Calculated properties

## rhombohedral Tl4AgPu3S8 (R-3m)
r2SCAN+rVV10 results
size of the spin moment per plutonium atom with spin-orbit interaction included: 4.13 μ_B
net spin magnetic moment including spin–orbit interaction: 12.55 μB per formula unit

## F-43m SiC(100) on P4/nmm NaMgAs(001)
r2SCAN+rVV10 with HSE06 band edges results
valence-band edge of the film above that of the substrate: 0.98 eV
conduction-band edge of the film above that of the substrate: 1.45 eV

## Pt5Te4 (P21/c)
r²SCAN results
formation energy: -0.3 eV per atom

## monoclinic BiMoO4F (C2/m)
r²SCAN results
magnitude of the Mo quadrupole coupling constant: 1.81 MHz
Mo NQR frequency ν_NQR (highest line): 0.481 MHz
Vzz at the F nucleus: 7.93 ×10²¹ V/m²
fluorine electric field gradient (EFG) asymmetry parameter: 0.23

## cubic MoSBr (F-43m)
r²SCAN results
avg. Bader vol. (Mo): 13.4 Å3
avg. Bader vol. (S): 22.3 Å3
avg. Bader vol. (Br): 27.2 Å3

## tetragonal MgAl2Se4 (I-42m)
r²SCAN results
remark: signs depend on the cell's orientation
second-order nonlinear coefficient d14: -5.78 pm/V

## monoclinic Bi3Mn2O7 (P21)
r2SCAN+U results
convex hull distance ΔE_hull: 59 meV/atom
ρ: 8.05 g/cm³
E_form (SOC): -1.461 eV per atom

## monoclinic MoAsO5 (C2/c), under an applied pressure of 4 GPa
GGA-PBEsol results
computed VBM–CBM gap: 0.0 eV

## orthorhombic iron diboride(210) surface (Pnma), spin polarization neglected
r²SCAN results
vacuum work function: 4.6 eV

## rhombohedral CaCu4In2Sn (R-3m), at the lattice parameters of CaPd4In2Sn
r²SCAN results
density of electronic states g(E) within roughly 0.2 eV on either side of the Fermi level: 0.408 states/eV per atom

## orthorhombic LiAgCu (Imm2)
HSE06 results
lowest Γ-point phonon frequency excluding acoustic modes (imaginary reported as negative): 98.52 1/cm

## La2Th2O7 (P-4m2)
r²SCAN results
DOS effective mass md* of the conduction band: 0.95 m_0
NC (300 K): 2.3e+19 cm^-3
energy distance from the lowest conduction band to the next: 1.24 eV
mh*: 4.1 m_0
hole DOS effective mass: 11 m_0
NV (300 K): 9.5e+20 cm^-3

## monoclinic C9H4S4 (C2/c)
r2SCAN+rVV10 results
me* along b: 2.4 m_0
effective mass of electrons along the crystallographic c axis: 7.0 m_0

## LaGdNi4Ga2 (P-6m2), at 4 GPa
r²SCAN results
density of electronic states g(E) within roughly 0.2 eV on either side of the Fermi level: 0.548 states/eV per atom
spin polarisation of the electronic states near the Fermi level: 2.56 %
largest atomic spin magnetic moment: 6.828 μ_B

## L12 LaPd3 (Pm-3m)
r²SCAN results
elastic constant C11: 176 GPa
elastic constant C12: 90.4 GPa
elastic constant C44: 49.9 GPa

## KSbF6 (R-3)
GGA-PBEsol results
ρ: 3.645 g/cm³
mean NN distance: 2.030 Å
cell length a: 7.574 Å
lattice parameter c: 7.562 Å
mean distance between the antimony site and the 6 closest atoms: 1.907 Å
lab value: KSbF6 (cubic, Ia-3): density = 3.457 g/cm³

## hexagonal Cr2Mo2N3 (P63/mmc)
r²SCAN results
total magnetic moment per atom: 0.0 μB/atom

## orthorhombic UScPo3 (Cmcm)
r2SCAN+rVV10 results
magnetic moment on the uranium atom: 2.82 μ_B

## Sr2Zn2O2SeS (P3m1), holes
HSE06 + SOC results
peak thermoelectric power factor per relaxation time at 600 K for a thermopower magnitude of 100 μV/K or more: 7.5 ×10¹⁰ W/(m K² s)

## orthorhombic Ir3Mg (Cmmm)
GGA-PBEsol results
lowest Γ-point phonon frequency excluding acoustic modes (imaginary reported as negative): 58.27 1/cm
λ: 0.542
conduction-electron mean free path at 300 K: 4.724 nm

## P41212 TeO2(110) on Fm-3m SrCl2(110)
r2SCAN+rVV10 results
ideal work of separation (W_sep): 0.41 J/m2
minimum interfacial distance: 2.36 Å

## tetragonal Mg3NbIr4 (I41/amd)
PET-OMat-S (machine-learned potential) results
Hill-averaged shear modulus GH: 85.69 GPa
VRH-averaged elastic modulus E: 219.5 GPa
maximum zone-centre vibrational frequency of the computational cell: 361.3 1/cm
energy relative to the ordered P4/mmm structure: -0.839 meV/atom
Hill-averaged Poisson ratio: 0.281
longitudinal sound speed in the polycrystalline material: 4.726 km/s

## ZnAl2O4 spinel (Fd-3m)
PBEsol, harmonic, on the crystal relaxed again in that results
remark: without LO-TO splitting
highest optical phonon frequency at Γ: 752 1/cm
lab value: highest zone-centre phonon = 758 cm⁻¹ (single crystal, Raman)

## orthorhombic MgMnVS4 (Imm2), at 300 kelvin
r²SCAN results
remark: metallic, and in good metals electrons carry most of the heat; the lattice part leaves out scattering by electrons, so may be too high
lattice thermal conductivity along the a axis within a single 100 nm grain: 3.3 W/m-K
lattice thermal conductivity along the b axis within a single 100 nm grain: 3.0 W/m-K
intragrain lattice thermal conductivity along c for a grain size of 100 nm: 3.1 W/m-K

## Ge6SnSSe6 (R3m)
HISS results
computed VBM–CBM gap: 0.3 eV

## orthorhombic Sc6Sn5 (Ibam)
r²SCAN results
mean atomic volume: 23 Å³/atom

## triclinic Sr6YMn(BO3)6 (P-1), temperature: 300, mass of: Sr, mass: 137.3
Boltzmann equation in r2SCAN+U, with Sr's mass set to 137.3 results
remark: without scattering by spins
lattice thermal conductivity along the b axis at 300 K (BTE, r2SCAN+U) with the atomic mass of one element modified: 1.78 W/m-K
c-axis lattice thermal conductivity at 300 K from the Boltzmann transport equation in r2SCAN+U with the atomic mass of one element modified: 1.70 W/m-K

## cubic ordered In0.75Ga1.25O3 (Ia-3d), copper in an interstitial position
a hydrogen-like model (on r2SCAN's band mass) results
remark: a hydrogen-like estimate
donor level below the CBM: 0.01 eV

## tetragonal CuAl3P2Se2 (P-4m2)
r2SCAN+rVV10, without spin-orbit coupling, averaged at 300 K, over all directions results
average effective mass of holes: 1.26 m_0

## tetragonal SrTiN2 (P4/nmm), titanium antisite on the strontium site
r2SCAN with HSE06 band edges results
remark: further charges may be stable
(2+/+) double donor level above the valence band: 1.61 eV
(2+/+) double donor level below the conduction band: 0.35 eV

## monoclinic CsRaNbS4 (P21/m)
r2SCAN+rVV10 results
convex hull distance ΔE_hull: 0.0 meV/atom
crystal binding energy relative to isolated atoms: 4.75 eV per atom
ρ: 4.25 g/cm³
E_form (SOC): -1.676 eV per atom

## monoclinic BaCuCrF7 (C2)
r2SCAN+U results
c-axis hole effective mass: 11 m_0